Calculated properties

crystal & space group & case & method & remark & result & observed \\
\hline
orthorhombic BiInTe & Pnma & - & r2SCAN + spin-orbit coupling & The undoped crystal's own electrons and holes change the coefficient by 10 μV/K or more up to 10¹⁹ per cm³ at 600 K and up to 10²⁰ at 900 K, and the second set's often at heavier doping and lower temperature too. Those values, of which some even have their sign reversed, hang on the gap, and on giving electrons and holes the same relaxation time. r2SCAN usually makes a gap too narrow. HSE06 gives these bands a gap of 0.37 eV & undoped conductivity over relaxation time (a, 300 K) 0.019 ×10¹⁸ per Ω m s; undoped conductivity over relaxation time (a, 600 K) 0.71 ×10¹⁸ per Ω m s; undoped conductivity over relaxation time (a, 900 K) 2.7 ×10¹⁸ per Ω m s; undoped conductivity over relaxation time (b, 300 K) 0.0093 ×10¹⁸ per Ω m s; undoped conductivity over relaxation time (b, 600 K) 0.46 ×10¹⁸ per Ω m s; undoped conductivity over relaxation time (b, 900 K) 2.3 ×10¹⁸ per Ω m s & - \\
2H beta-CuSCN & - & phosphorus atom occupying a sulfur lattice site ($\mathrm{P_{S}}$), in equilibrium with the phases into which the crystal would decompose & r2SCAN with HSE06 band edges & - & formation energy with Fermi level at valence band top (charge 0) 1.46 eV; formation energy with Fermi level at valence band top (charge -1) 2.65 eV & - \\
tetragonal AgBi$_{2}$O$_{4}$ & P4/ncc & - & r2SCAN meta-GGA & - & bulk over shear modulus 2.87; longitudinal sound speed 2.75 km/s; transverse sound speed 1.34 km/s; mean sound speed 1.51 km/s; Debye temperature 175 K; minimum lattice thermal conductivity 0.46 W/(m K) & - \\
V2Te9 & C2/c & - & r2SCAN+rVV10 & - & distance to the next valence band of its spin 0.00 eV & - \\
HfPtS4 & P-3m1 & +1% biaxial strain in the (0001) plane & HSE06+D3 & - & lowest optical phonon at the zone centre (negative if imaginary) 22.51 cm⁻¹ & - \\
Sr2AgBi & P4/mmm & - & r2SCAN+rVV10 & - & interband ε2 (0.5 eV) 14; interband ε2 (0.75 eV) 16; interband ε2 (1 eV) 16; interband ε2 (1.25 eV) 19; interband ε2 (1.5 eV) 18; interband ε2 (2 eV) 13 & - \\
Heusler LiNi2Ge & Fm-3m & - & r2SCAN meta-GGA & - & bulk modulus 148 GPa & - \\
rhombohedral Ba$_{2}$Sr$_{6}$Ca$_{3}$ & R$\bar{3}$m & - & r2SCAN meta-GGA & - & density 2.54 g/cm³ & - \\
tetragonal GdSnO & P4/nmm & - & HSE06 hybrid DFT & - & density of states within about 0.2 eV of the Fermi level 0.163 states/eV per atom; spin polarisation near the Fermi level 1.00 %; largest spin moment on one atom 6.861 μB & - \\
trigonal Fe$_{2}$Co$_{3}$Ge & P$\bar{3}$m1 & -3% uniaxial strain along [0001] & PBEsol+SOC & - & calculated band gap 0.00 eV & - \\
Ni5PtZn2 & P-4m2 & neutral Zn vacancy, Zn-rich & r2SCAN meta-GGA & - & defect formation energy 2.12 eV & - \\
Sc2Rh2Au & P4/mbm & - & r2SCAN meta-GGA & - & interband ε2 (3 eV) 14; interband ε2 (5 eV) 9.5 & - \\
Te4Sb3AsBr4 & Cm & - & HSE06+D3(BJ) & - & lowest optical phonon at the zone centre (negative if imaginary) 36.96 cm⁻¹ & - \\
monoclinic In$_{5}$Sn & C2 & - & GGA-PBEsol & - & mean distance from the In site to its 12 nearest neighbours 3.318 Å & - \\
tetragonal V$_{2}$Ru$_{3}$In & P4/mmm & - & HSE06 hybrid DFT & - & volume 14.4 Å³/atom & - \\
ilmenite-type ZnSnO$_{3}$ & - & - & BEEF-vdW & - & calculated band gap 1.78 eV & band gap = 3.7 eV (powder, optical absorption) \\